DFT results

Within r²SCAN, Cu$_{5}$Ta$_{3}$ (P4/mmm, tetragonal) is found to have a DOS near E$_{F}$ (about ±0.2 eV) of 0.774 states/eV per atom.
Y3PdIn2 (P-3m1) was studied in r2SCAN+SOC, where its DOS near E$_{F}$ (about ±0.2 eV) equals 0.633 states/eV per atom.
Within PBEsol, Ru$_{2}$La$_{3}$Ge$_{3}$ (C2/m, monoclinic) is found to have a DOS near E$_{F}$ (about ±0.2 eV) of 0.556 states/eV per atom, a G$_{VRH}$ of 34.21 GPa, a polycrystalline Young's modulus (Hill) of 88.91 GPa, a Hill-averaged Poisson ratio of 0.299, a longitudinal acoustic velocity (polycrystalline average) of 3.934 km/s and a speed of sound (shear waves, polycrystal) of 2.105 km/s.
Sn$_{3}$Ni (P6$_{3}$/m, hexagonal) was studied in optPBE-vdW, where its DOS near E$_{F}$ (about ±0.2 eV) equals 0.384 states/eV per atom.
Experimentally, Al2Ho (Fd-3m) has an ordered moment of 8.6 μB (for Ho, polarized neutron diffraction). Within r²SCAN, cubic Laves phase Al$_{2}$Ho (remark: not the ground state) is found to have a DOS near E$_{F}$ (about ±0.2 eV) of 0.803 states/eV per atom, a degree of spin polarisation around E$_{F}$ of -58.01 % and a largest local spin magnetic moment μ$_{spin}$ of 3.982 Bohr magnetons.
Within r²SCAN, hexagonal InNi$_{3}$ (-1.6% [0001] uniaxial strain) is found to have a DOS near E$_{F}$ (about ±0.2 eV) of 0.808 states/eV per atom, a degree of spin polarisation around E$_{F}$ of -58.82 %, a largest local spin magnetic moment μ$_{spin}$ of 0.312 Bohr magnetons, a ΔE vs. the undeformed cell of 2.464 meV atom⁻¹ and a σ$_{uniaxial}$ (tensile > 0) of -4.026 GPa.
Within WC, molybdenum iron boride (P4/mbm, tetragonal) ((110)-plane biaxial strain: +2.4%) is found to have a DOS near E$_{F}$ (about ±0.2 eV) of 0.561 states/eV per atom, a degree of spin polarisation around E$_{F}$ of -28.47 % and a largest local spin magnetic moment μ$_{spin}$ of 1.755 Bohr magnetons.
CuSi (Immm, orthorhombic) was studied in PBEsol, where its DOS near E$_{F}$ (about ±0.2 eV) equals 0.258 states/eV per atom, its average Fermi velocity equals 8.453 10⁵ m/s, its G$_{VRH}$ equals 54.16 GPa, its polycrystalline Young's modulus (Hill) equals 142.6 GPa, its Hill-averaged Poisson ratio equals 0.317 and its longitudinal acoustic velocity (polycrystalline average) equals 6.026 km/s.
Within HISS, NiCo2GeSi2 (P4mm) (on the lattice of RuCo2GeSi2) is found to have a DOS near E$_{F}$ (about ±0.2 eV) of 0.184 states/eV per atom, a degree of spin polarisation around E$_{F}$ of 30.40 % and a largest local spin magnetic moment μ$_{spin}$ of 1.212 Bohr magnetons.
HfTiAu2 (P4mm) (at 2.5 GPa) was studied in LDA, where its DOS near E$_{F}$ (about ±0.2 eV) equals 0.500 states/eV per atom and its average Fermi velocity equals 4.513 10⁵ m/s.
Within PBEsol, the (010) surface of YRh2Bi2 (Pmmn) (4.7 Å film) (remark: doubtful) is found to have a DOS near E$_{F}$ (about ±0.2 eV) of 0.626 states/eV per atom.
InMgCa (P4/nmm, tetragonal) was studied in LDA, where its DOS near E$_{F}$ (about ±0.2 eV) equals 0.431 states/eV per atom.
Within HISS, SnNbHfC (P$\bar{3}$m1, trigonal) is found to have a DOS near E$_{F}$ (about ±0.2 eV) of 0.251 states/eV per atom.
Within PBEsol, NdAuO$_{2}$ (R$\bar{3}$m, rhombohedral) is found to have a DOS near E$_{F}$ (about ±0.2 eV) of 1.214 states/eV per atom, an average Fermi velocity of 0.939 10⁵ m/s, a degree of spin polarisation around E$_{F}$ of 93.45 % and a largest local spin magnetic moment μ$_{spin}$ of 2.744 Bohr magnetons.
Rh$_{2}$V$_{5}$Ta (P$\bar{4}$m2, tetragonal) was studied in r²SCAN, where its DOS near E$_{F}$ (about ±0.2 eV) equals 0.705 states/eV per atom.
Within MS-PBEl, ZnCuBa$_{2}$ (R3m, rhombohedral) (P = 3 GPa) is found to have a DOS near E$_{F}$ (about ±0.2 eV) of 0.836 states/eV per atom and an average Fermi velocity of 3.869 10⁵ m/s.